Simulation summary

r²SCAN run on Mg2AgGa (P4/mmm) finished: formation energy per atom = -0.16 eV per atom
r²SCAN run on BaRu2O6(11-22) surface (P-31m) finished: surface energy γ = 0.76 J/m2
r²SCAN run on Pt12Ga3Si (P4/mmm) finished: interband ε2 at 0.5 eV = 9.1, interband ε2 at 0.75 eV = 15, interband ε2 at 1 eV = 23, interband ε2 at 1.25 eV = 29, interband ε2 at 1.5 eV = 29, interband ε2 at 2 eV = 47
GGA-PBEsol run on Au2S (Pn-3m), at 2 GPa finished: B0 = 92 GPa; vs lab value: Au2S (cubic cuprite-type, Pn-3m) at ambient pressure: bulk modulus 16.4 GPa (powder, 300 K, diamond-anvil cell synchrotron XRD)